Simulation summary

r2SCAN meta-GGA gives AgPt2Pd (R-3m) a volume of 15.6 Å³/atom.
DFT (PBEsol) gives Fe3Sn2 (R-3m) (+1.5% biaxial strain in the (0001) plane) a volume of 15.8 Å³/atom.
DFT (PBEsol) gives ZnPtHfMg (P4_2/mmc) ((001) biaxial strain, ε = +3.6%) a volume of 17.1 Å³/atom.
r2SCAN meta-GGA predicts that Ti2Rh5Pt (Pbam) has a volume of 14.1 Å³/atom.
r²SCAN+rVV10 gives SnAg3La2Se6 (C2/m) a volume of 24.7 Å³/atom.
r²SCAN+U predicts that Np2MnLiO8 (Cmmm) has a volume of 12.1 Å³/atom.
r²SCAN+rVV10 predicts that Rb2S2 (P-62m) has a volume of 33.8 Å³/atom. Experiment gives Rb2S2 (R-3m) a volume of 39.38 Å³/atom (diffraction).
DFT (PBEsol) gives GaO (Immm) ((001) biaxial strain, ε = +4.5%) a volume of 14.3 Å³/atom.
DFT (PBEsol) gives BiCa2Sb2 (Immm) ((100) biaxial strain, ε = +1.2%) a volume of 29.8 Å³/atom.
r²SCAN+rVV10 gives KLiNp2Cl8 (P-1) a volume of 28.9 Å³/atom.
r2SCAN meta-GGA gives Fe3Nb5 (Im-3m) a volume of 15.6 Å³/atom.
r2SCAN meta-GGA gives KLaCdO3 (P21/m) a volume of 16.1 Å³/atom.
HSE06 hybrid DFT predicts that HfLa2O5 (Pnma) has a volume of 16.3 Å³/atom.
DFT (PBEsol) gives NiPtHf2Si4 (Pm) ((001) biaxial strain, ε = +0.75%) a volume of 14.7 Å³/atom.
r2SCAN meta-GGA gives Al2RhY6 (P-62m) a volume of 26.9 Å³/atom.
r²SCAN+rVV10 predicts that C2H2BrN3Zn (P2_1/c) has a volume of 14.6 Å³/atom. As measured, it has a volume of 15.06 Å³/atom (90 K, diffraction).
r2SCAN meta-GGA gives V2Au (C2/m) (-0.5% biaxial strain in the (100) plane) a volume of 14.5 Å³/atom.
AM05 predicts that Al3Cu2La (P6/mmm) has a volume of 17.3 Å³/atom.
GFN1-xTB (tight binding) gives SnNb15 (Pm-3m) a volume of 18.7 Å³/atom.
rMS-RPBEl gives Sn3Se (Pmm2) a volume of 28.0 Å³/atom.
r2SCAN meta-GGA predicts that AgPt3 (R-3m) has a volume of 15.7 Å³/atom. Measurements on AgPt3 (Pm-3m) find a volume of 14.83 Å³/atom (diffraction).
r²SCAN+U predicts that RuCrGdO6 (Cc) has a volume of 12.2 Å³/atom.
r²SCAN+rVV10 gives Bi2N2Se3 (P-1) a volume of 27.9 Å³/atom.
r2SCAN meta-GGA predicts that InCuF6 (R-3) has a volume of 12.5 Å³/atom.
r²SCAN+U gives CuSc2B4O10 (P21/c) a volume of 8.4 Å³/atom.
r2SCAN meta-GGA gives ZnSiO3 (Amm2) a volume of 13.0 Å³/atom. When ZnSiO3 (C2/c) is measured, the volume is 11.05 Å³/atom (diffraction).
r²SCAN+rVV10 predicts that SnCa5Cl12 (C2/m) has a volume of 27.7 Å³/atom.
rev-vdW-DF2 gives MnTa2S2Se4 (P3m1) (antiferromagnetic order between adjacent (0001) planes) a volume of 20.9 Å³/atom.
DFT (PBEsol) predicts that WC-type MoN (P-6m2) has a volume of 9.9 Å³/atom. As measured, MoN (P63mc) has a volume of 10.01 Å³/atom (diffraction).
SevenNet-l3i5 (machine-learned potential) gives W3MoO12 (I4mm) a volume of 14.5 Å³/atom.
r2SCAN meta-GGA predicts that NbAg2LiSeS3 (Cm) has a volume of 28.0 Å³/atom.
DFT-LDA predicts that Ag3Ti (Fm-3m) has a volume of 15.9 Å³/atom.